Computed values

- half-Heusler MgNiSb (F-43m): r2SCAN+rVV10 elongation of the Wulff shape 1, flatness of the crystal's equilibrium form 1, fraction of the Wulff shape covered by the predominant {hkl} family 44 %, average surface energy γ_avg of the Wulff particle 1.306 J m⁻², formation energy of a 5-nanometer particle -0.249 eV per atom, Wadell sphericity of the Wulff polyhedron 0.96
- Ni8Ge2Sb (C2/m): DFT (r2SCAN) main component Vzz of the EFG tensor at Ge 5.75 ×10²¹ V/m², ηQ(Ge) 0.47, Ge quadrupolar coupling constant CQ (absolute value) 27.3 MHz, position of the highest-frequency peak in the germanium NQR spectrum 4.46 MHz, main component Vzz of the EFG tensor at Sb -9.71 ×10²¹ V/m², ηQ(Sb) 0.05
- Zn4Si2O7(OH)2 (Cm): DFT (r2SCAN) shortest H–O bond length 0.96 Å, shortest Si–O bond length 1.62 Å, shortest Zn–O bond length 1.92 Å
- IrBiAs (P2_1/c): HSE06 + spin-orbit coupling intrinsic carrier concentration at 300 K 2e+16 cm^-3, intrinsic carrier concentration at 600 K 1.6e+18 cm^-3, intrinsic carrier concentration at 900 K 1e+19 cm^-3
- TmNiBi (F-43m): DFT (r2SCAN) bulk modulus 93 GPa
- SnNbI6 (C2/m): r2SCAN+rVV10 maximum spin moment within an atomic sphere 0.84 μB
- Po5Te4I (I4/mmm): r2SCAN+rVV10, from the Fermi surface direction-averaged plasma frequency 8.28 eV
- Mn3CoRu2As3 (Amm2), 99Ru Mössbauer spectroscopy: DFT (r2SCAN) Ru isomer shift δ (vs. Ru metal) -0.56 mm/s, signed quadrupole coupling constant (QCC) of Ru 0.07 mm/s, main component Vzz of the EFG tensor at Ru 0.91 ×10²¹ V/m², ηQ(Ru) 0.12
- CoSe2 (100) (C2/m), 8.8 Å thick film: hybrid DFT (HSE06) theoretical band gap 0.00 eV; vs observed: bulk CoSe2 (pyrite, Pa-3): band gap 0 eV (a metal, no gap)
- amorphous ZrO2, Cu on Zr's site: hybrid DFT (HSE06) (remark: this method failed its lab check; a learned potential made the glass) σ[ε(-1/-2)] over sites, level referenced to the VBM 0.28 eV, σ[ε(-2/-3)] over sites, level referenced to the VBM 0.20 eV
- Ca3SiO (Imma), +0.5% uniaxial strain along [010]: DFT-PBEsol V/N 20.4 Å^3/atom; vs observed: unstrained Ca3SiO (Pnma): volume 20.98 Å³/atom (diffraction)
- chalcopyrite-type ZnSiP2 (101): DFT (r2SCAN) E_surf 1.05 J m⁻²
- InGaZnO4 (P2/m), V_In–Hf_In complex, compositionally ordered alloy: PBE0 (remark: Hf_In–v_In can rearrange into a lower defect) association energy (Hf_In[+] + V_In[2−] ⇌ (Hf_In–V_In)[−], energy released on pairing) 1.17 eV, association energy (Hf_In[+] + V_In[3−] ⇌ (Hf_In–V_In)[2−], energy released on pairing) 1.38 eV
- Na2PdC2 (P-3m1): DFT (r2SCAN) theoretical smallest valence-to-conduction band separation at the same k-point 1.09 eV; vs observed: smallest direct gap 2.09 eV (powder, diffuse reflectance)
- amorphous B78H12Si10 at 2.146 g/cm³: r2SCAN+rVV10 (remark: a learned potential made the glass) E 211.722 GPa, mean coordination number 5.722, mean bond length 1.829 Å, formation energy E_f 0.191 eV per atom, P -0.579 GPa
- fluorite CeO2: revTPSS bulk modulus 185 GPa; vs observed: bulk modulus 230 GPa (fluorite)
- SrO (100) (Fm-3m) grown on Ba4As2O (001) (I4/mmm), lattice match 2: r2SCAN+rVV10 with HSE06 band edges valence band lineup (SrO measured from Ba4As2O) -2.27 eV, conduction band lineup (SrO measured from Ba4As2O) 1.38 eV
- HoSeF (Pnma): DFT (r2SCAN) me* along a 0.66 m0, electron effective mass me* along the b direction 2.0 m0, electron effective mass along [001] 22 m0
- Cs2NaCuF6 (Fm-3m): DFT (r2SCAN) G 20.8 GPa, E 53.8 GPa, lateral contraction ratio ν 0.29, volumetric mass density 4.78 g/cm3, bulk modulus B 43.3 GPa, universal anisotropy index (5G_V/GR + KV/KR − 6) 0.54
- ZrFe4Pd (F-43m): r2SCAN + spin-orbit coupling spin part of the magnetisation 1.36 T
- NbPdCu4 (F-43m): DFT (r2SCAN) 11 component of the elastic stiffness tensor in Voigt notation 300 GPa, 12 component of the elastic stiffness tensor in Voigt notation 135 GPa, 44 component of the elastic stiffness tensor in Voigt notation 88.1 GPa
- BaTiO3 (C2/m): DFT (r2SCAN) theoretical smallest valence-to-conduction band separation at the same k-point 4.23 eV; vs observed: BaTiO3 (P4mm): smallest direct gap 3.05 eV (298 K, optical absorption)
- Hf4RhIn (P4/mmm), +2.4% biaxial strain in the (001) plane: DFT (r2SCAN) wavenumber of the lowest-lying optical phonon at the Brillouin zone centre (negative if imaginary) 55.35 1/cm
- Co5SiB2 (I4/mcm): DFT-PBEsol G 91 GPa, E 240 GPa